Crystal & Space group & System & Method & Remark & Result & lab value \\
\hline
AgZnAl$_{2}$ & R3m & - & r2SCAN meta-GGA & - & mass density 5.96 g/cm3; E$_{compound}$ − E$_{competing}$ phases 16 meV/atom; E$_{coh}$ 2.89 eV/atom; density of states at the Fermi level 0.18 per eV per atom & - \\
Cs17Pr18AuS36 & P3m1 & - & HSEsol & - & mass density 4.61 g/cm3; E$_{compound}$ − E$_{competing}$ phases 11 meV/atom & - \\
BaCa$_{2}$O$_{3}$ & P$\bar{3}$m1 & - & r2SCAN meta-GGA & - & mass density 4.58 g/cm3; E$_{compound}$ − E$_{competing}$ phases 88 meV/atom; E$_{coh}$ 5.43 eV/atom & - \\
Cu$_{3}$FeRh$_{4}$O$_{9}$ & P1 & - & r2SCAN+U & - & mass density 6.68 g/cm3; E$_{compound}$ − E$_{competing}$ phases 135 meV/atom & - \\
TiRhPtZn & F$\bar{4}$3m & - & r2SCAN meta-GGA & elastically unstable & mass density 11.9 g/cm3 & - \\
SrLaSn$_{2}$ & Pmc2$_{1}$ & - & r2SCAN meta-GGA & - & mass density 5.80 g/cm3 & - \\
NaScSnO$_{4}$ & Pmc2$_{1}$ & - & r2SCAN meta-GGA & - & mass density 4.99 g/cm3; E$_{compound}$ − E$_{competing}$ phases 6 meV/atom; E$_{coh}$ 5.41 eV/atom & - \\
a-Ge$_{19}$Se$_{8}$Te$_{73}$ & - & - & r2SCAN+rVV10 & a learned potential made the glass & ρ 5.307 g/cm3; Young's modulus 16.938 GPa; CN_avg 2.480; average nearest-neighbor bond length 2.677 Å; ΔE$_{f}$ 0.049 eV/atom & - \\
amorphous In68Mg18Al14 oxide & - & - & r2SCAN+rVV10 & a learned potential made the glass & ρ 5.87 g/cm3 & - \\
NiSe & Cmc21 & - & r2SCAN+rVV10 & - & mass density 7.10 g/cm3; E$_{coh}$ 4.14 eV/atom; density of states at the Fermi level 0.457 per eV per atom & NiSe (phase not stated): density 7.36 g/cm³, cohesive energy 728 kJ/mol, or 3.77 eV per atom (heats of formation) \\
a-Ge$_{32}$S$_{5}$Se$_{63}$ & - & - & r2SCAN+rVV10 & a learned potential made the glass & ρ 4.038 g/cm3; Young's modulus 15.100 GPa; CN_avg 2.637; average nearest-neighbor bond length 2.369 Å; ΔE$_{f}$ -0.202 eV/atom & - \\
a-Al$_{0.55}$Zr$_{0.28}$Hf$_{0.17}$O$_{x}$N$_{y}$ (N/(N+O) = 0.37) & - & - & r2SCAN+rVV10 & a learned potential made the glass & ρ 5.256 g/cm3; Young's modulus 169.182 GPa; mean cation coordination number 5.065; average nearest-neighbor bond length 2.006 Å; ΔE$_{f}$ -2.659 eV/atom & - \\
La$_{2}$FeAlO$_{6}$ & R$\bar{3}$ & - & r2SCAN+U & - & mass density 6.55 g/cm3; E$_{compound}$ − E$_{competing}$ phases 21 meV/atom & - \\
CaMg$_{3}$H$_{4}$N$_{4}$ & P2 & - & HSE06 hybrid DFT & - & mass density 2.275 g/cm3; average nearest-neighbor distance 1.421 Å; a 4.764 Å; unit-cell parameter b 4.596 Å; lattice parameter c 5.773 Å; lattice parameter β (conventional cell) 92.43 deg & - \\
VPt & P4/mmm & - & DFT (PBEsol) & - & mass density 14.83 g/cm3; average nearest-neighbor distance 2.671 Å; a 2.671 Å; lattice parameter c 3.861 Å; mean bond length between the Pt site and its 12 nearest neighbours 2.691 Å & a = 2.694, c = 3.88 Å (diffraction) \\
Fe2CuGe & P4/mmm & - & r2SCAN meta-GGA & - & mass density 8.35 g/cm3; E$_{compound}$ − E$_{competing}$ phases 17 meV/atom; E$_{coh}$ 4.31 eV/atom; density of states at the Fermi level 0.39 per eV per atom & - \\
K$_{2}$U$_{3}$O$_{8}$(IO$_{3}$)$_{4}$ & P$\bar{1}$ & - & r2SCAN meta-GGA & - & mass density 5.54 g/cm3; E$_{compound}$ − E$_{competing}$ phases -18 meV/atom; E$_{coh}$ 4.54 eV/atom & - \\
wurtzite MgTe & - & - & r2SCAN+rVV10 & - & mass density 3.77 g/cm3; E$_{compound}$ − E$_{competing}$ phases -494 meV/atom; E$_{coh}$ 3.18 eV/atom & density 3.85 g/cm³ (wurtzite); MgTe (phase not stated): cohesive energy 132 kcal/mol (four-coordinate structure) \\
SrLaFeMoO$_{6}$ & P2$_{1}$ & - & r2SCAN+U & - & mass density 6.28 g/cm3; E$_{compound}$ − E$_{competing}$ phases 17 meV/atom & - \\
ordered Ba$_{0.5}$Sr$_{0.5}$Ag$_{2}$Pd & C2/m & SL with (m, n) = (2, 2) & r2SCAN meta-GGA & - & mass density 7.763 g/cm3; average nearest-neighbor distance 2.840 Å; a 10.61 Å; unit-cell parameter b 4.581 Å; lattice parameter c 15.31 Å; lattice parameter β (conventional cell) 91.44 deg & - \\
In2Te5 & I4/m & - & r2SCAN meta-GGA & - & mass density 5.699 g/cm3; average nearest-neighbor distance 2.864 Å; a 8.254 Å; lattice parameter c 7.422 Å; mean interatomic distance between tellurium and its 3 nearest neighbouring atoms 2.933 Å & - \\
a-Sn$_{0.71}$In$_{0.2}$Ga$_{0.09}$O$_{1.855}$ & - & - & r2SCAN+rVV10 & a learned potential made the glass & ρ 6.59 g/cm3 & - \\
Rh$_{2}$Ir$_{3}$ & I4/mmm & - & r2SCAN meta-GGA & - & mass density 18.55 g/cm3; E$_{compound}$ − E$_{competing}$ phases 11 meV/atom; E$_{coh}$ 6.47 eV/atom; density of states at the Fermi level 1.09 per eV per atom & - \\
Cd$_{5}$HgS$_{4}$Te$_{2}$ & P1 & - & HSE06 hybrid DFT & - & mass density 5.563 g/cm3; average nearest-neighbor distance 2.596 Å; a 7.472 Å; unit-cell parameter b 7.472 Å; lattice parameter c 7.489 Å; mean bond length between the Hg site and its 4 nearest neighbours 2.648 Å & - \\
CuMg(OH)$_{4}$ & P$\bar{1}$ & - & r2SCAN+U+rVV10 & - & mass density 3.31 g/cm3; E$_{compound}$ − E$_{competing}$ phases 20 meV/atom & - \\
Ba4P2O & Cmce & - & r2SCAN+rVV10 & - & mass density 4.74 g/cm3 & - \\
Rh3F4 & P3 & - & r2SCAN meta-GGA & - & mass density 7.51 g/cm3; E$_{compound}$ − E$_{competing}$ phases 72 meV/atom; E$_{coh}$ 4.14 eV/atom; density of states at the Fermi level 0.37 per eV per atom & - \\
LaNi$_{2}$CuZn$_{2}$ & Cmmm & - & DFT (PBEsol) & - & mass density 8.15 g/cm3; E$_{compound}$ − E$_{competing}$ phases 27 meV/atom; density of states at the Fermi level 0.55 per eV per atom & - \\
KHf4N5 & R-3m & - & DFT (PBEsol) & - & mass density 10.77 g/cm3; E$_{compound}$ − E$_{competing}$ phases 15 meV/atom; density of states at the Fermi level 0.18 per eV per atom & - \\
a-Ge$_{44}$Se$_{33}$Si$_{23}$ & - & - & r2SCAN+rVV10 & a learned potential made the glass & ρ 4.28 g/cm3 & - \\
a-Si$_{0.47}$Al$_{0.3}$Y$_{0.23}$O$_{x}$N$_{y}$ (N/(N+O) = 0.13) & - & - & a learned potential & - & ρ 3.286 g/cm3; atomic number density 77.198 atoms/nm³; mean cation coordination number 4.684 & - \\
Mo$_{2}$CrB$_{2}$ & P4/mbm & - & DFT (PBEsol) & - & mass density 8.52 g/cm3; density of states at the Fermi level 0.62 per eV per atom & - \\